DFT results

compound, space group, system, experiment, theory, remark, result
BaV3(BO3)4, P1, -, -, r2SCAN+U, -, other spins edge below the valence band top 1.48 eV; other spins edge above the conduction band bottom 1.21 eV
Po3Bi2, -, "2D form, two layers, parallel, Po over Po", -, TM, -, theoretical band gap 0.24 eV
ordered Mg0.5Hg0.5S, "P3m1, trigonal", -, -, DFT (r2SCAN), -, highest polar longitudinal frequency 378 cm-1
Ti3S, "I-4, tetragonal", -, -, DFT (r2SCAN), -, mean Bader charge (Ti) 0.61 e; mean Bader charge (S) -1.84 e
Re2Co21B6, "Fm-3m, cubic", -, -, DFT (r2SCAN), -, unscreened plasma energy of free electrons 2.04 eV; lowest plasmon 22.93 eV; plasmonic quality −ε1/ε2 at 633 nm 0.05; sunlight absorbed by an opaque piece 38 %; daylight through a 10 nm film 16 %; mean interband ε2 from 800 to 2500 nm 58
ScCo2GaC, "Cmcm, orthorhombic", -, -, DFT (r2SCAN), -, volume 12.6 Å³/atom
Zn2Ga6Al3, "R-3m, rhombohedral", -, -, DFT (r2SCAN), -, colour CIELAB (L*) 96; colour CIELAB (a*) 0.00; colour CIELAB (b*) 0.00; colour CIELAB (C*) 0.00
calcium selenogallate, "Fddd, orthorhombic", "substitutional F impurity at the Se site, site 32h at 0.0 0.09 0.25, in the growth that favours it most", -, r2SCAN with HSE06 band edges, -, formation energy with Fermi level at valence band top (charge +1) 0.31 eV; formation energy with Fermi level at valence band top (charge 0) 2.30 eV; formation energy with Fermi level at valence band top (charge -1) 4.05 eV
calcio-olivine (calcium orthosilicate), -, "Ca vacancy defect, site 4a at 0 0 0", -, hybrid DFT (HSE06), -, transition level above valence band (-1/-2) 1.55 eV; transition level below conduction band (-1/-2) 4.40 eV
FeNi7B4, "Cmm2, orthorhombic", +4.5% shear strain between [001] and [010], -, PBEsol+DMFT, -, largest lasting moment of a d shell in the paramagnet 0.992 μB; largest instantaneous moment of a d shell 1.963 μB; mass enhancement of the quasiparticles 1.745
Hg3ZnS2Se2, Cmm2, -, -, PET-OMAD-S (machine-learned potential), -, lowest optical phonon at the zone centre (negative if imaginary) 17.58 cm⁻¹
Al3InP3As, "Pmm2, orthorhombic", -, -, DFT (r2SCAN), -, theoretical band gap 1.75 eV
CsTiNbO5, "Pnma, orthorhombic", -, -, "r2SCAN+D3, from the elastic constants", -, longitudinal sound speed of a polycrystal 5.26 km/s; shear sound speed of a polycrystal 2.89 km/s; Debye temperature from the elastic constants 376 K
ordered Mg0.5Hg0.5Se, "P3m1, trigonal", -, -, r2SCAN+rVV10 and r2SCAN, -, largest longitudinal e 0.39 C/m²; largest longitudinal d 9.4 pC/N; largest shear d 16.3 pC/N; size of hydrostatic d 0.5 pC/N; largest longitudinal g 92.9 mV m/N; largest thickness coupling k2 2.0 %
Sr3Pd2Zn2P4, P-3m1, -, -, DFT (r2SCAN), -, volume 21.4 Å³/atom
K2MoOCl5, I4mm, -2% uniaxial strain along [100], -, hybrid DFT (HSE06), -, magnetic moment 0.11 μB/atom
ordered In0.875Al0.125P, "F-43m, cubic", "substitutional Fe impurity at the In site, site 4a at 0 0 0, in the growth that favours it most", -, r2SCAN+rVV10 with HSE06 band edges, -, formation energy with Fermi level at valence band top (charge +2) 1.75 eV; formation energy with Fermi level at valence band top (charge +1) 1.51 eV; formation energy with Fermi level at valence band top (charge 0) 1.46 eV; formation energy with Fermi level at valence band top (charge -1) 2.52 eV; formation energy with Fermi level at valence band top (charge -2) 4.45 eV
NiCo3O7, "P-1, triclinic", -, -, DFT (r2SCAN), -, density 6.06 g/cm³; energy above competing phases 27 meV/atom; cohesive energy 4.65 eV/atom; states at Fermi level 0.28 per eV per atom
YGe, I41/amd, -, -, DFT (r2SCAN), -, magnetic moment 0.08 μB/atom
K2LiVSe4, "Fddd, orthorhombic", -, -, r2SCAN+rVV10 shifted to the HSE06 gap, -, theoretical onset above band gap 0.10 eV; onset of direct absorption at 10 per μm 2.64 eV; direct absorption at 589 nm 0.65 per μm; efficiency of an ideal solar cell 0.5 μm thick by direct absorption 19.8 %
NiPd2Sn8, P-1, -, -, DFT (r2SCAN), -, states at the Fermi level 0.48 per eV per atom
Ba2YbAg5S6, "C2/m, monoclinic", -, -, DFT (r2SCAN), -, resistivity times mean free path along worst axis 218 ×10⁻¹⁶ Ω m²; spin polarisation of current -19 %
Y3Al4Sn2, "C2/m, monoclinic", -, -, DFT (r2SCAN), -, unscreened plasma energy of free electrons 3.63 eV; least unscreened plasma energy over polarisations 3.02 eV; lowest plasmon 13.92 eV; sunlight absorbed by an opaque piece 45 %; daylight through a 10 nm film 20 %; width of hyperbolic range 0.00 eV
CuNbS3, "Pnma, orthorhombic", "Nb vacancy defect, in the growth that favours it most", -, r2SCAN with HSE06 band edges, -, formation energy with Fermi level at valence band top (charge +1) 1.39 eV; formation energy with Fermi level at valence band top (charge -1) 2.62 eV; formation energy with Fermi level at valence band top (charge -2) 4.02 eV; formation energy with Fermi level at valence band top (charge -3) 5.18 eV; formation energy with Fermi level at valence band top (charge -5) 7.40 eV
Hf6Al2N, "Fm-3m, cubic", -, -, DFT (r2SCAN), -, absorption of a small sphere in water (400 to 700 nm) 15 μm²/μm³; absorption of a small sphere in water (700 to 1350 nm) 4.8 μm²/μm³
tungsten digermanide, "I4/mmm, tetragonal", -, "a = 3.32, c = 8.192 Å (powder, diffraction), density = 12.1 g/cm³ (MoSi2 type, X-ray density, Ge-rich limit of homogeneity range, X-ray powder diffraction)", DFT (r2SCAN), -, lattice constant a 3.323 Å; lattice constant c 8.181 Å; density 12.10 g/cm³; mean distance to the nearest neighbour 2.670 Å; shortest distance from W to its first shell of neighbours 2.699 Å; longest distance from W to its first shell of neighbours 2.762 Å
Sc2SbSe, "Pmmn, orthorhombic", -, -, DFT (r2SCAN), -, density 5.16 g/cm³; energy above competing phases 33 meV/atom; cohesive energy 4.74 eV/atom; states at Fermi level 0.44 per eV per atom
NiPt2Zn, "Cmmm, orthorhombic", -, -, DFT (r2SCAN), -, log moment slope with log volume 1.16; hydrostatic bulk modulus 214 GPa
V2WSe6, "C2/m, monoclinic", -, -, r2SCAN+rVV10, -, shear modulus 25.3 GPa; Young's modulus 62.4 GPa; Poisson ratio 0.23; density 6.75 g/cm³; hydrostatic bulk modulus 34.6 GPa; universal anisotropy index 3.8
Mg4Rh2In3, C2/m, -, -, DFT (r2SCAN), "metallic, and in good metals electrons carry most of the heat", bulk over shear modulus 2.14; longitudinal sound speed 4.30 km/s; transverse sound speed 2.31 km/s; mean sound speed 2.58 km/s; Debye temperature 285 K; minimum lattice thermal conductivity 0.68 W/(m K)
FeRhPt, "Cmcm, orthorhombic", -, -, DFT (r2SCAN), -, elastic constant (C44) 112 GPa; elastic constant (C55) 140 GPa; elastic constant (C66) 107 GPa
Zr2FePdCu2In2, P-4m2, -, -, DFT (r2SCAN), -, "electrons per atom (filled shells, Zr 4d) 3.2; band centre from the Fermi level (filled shells, Zr 4d) -2.18 eV; electrons per atom (filled shells, Fe 3d) 6.8; band centre from the Fermi level (filled shells, Fe 3d) -1.78 eV; electrons per atom (filled shells, Pd 4d) 9.3; band centre from the Fermi level (filled shells, Pd 4d) -3.48 eV"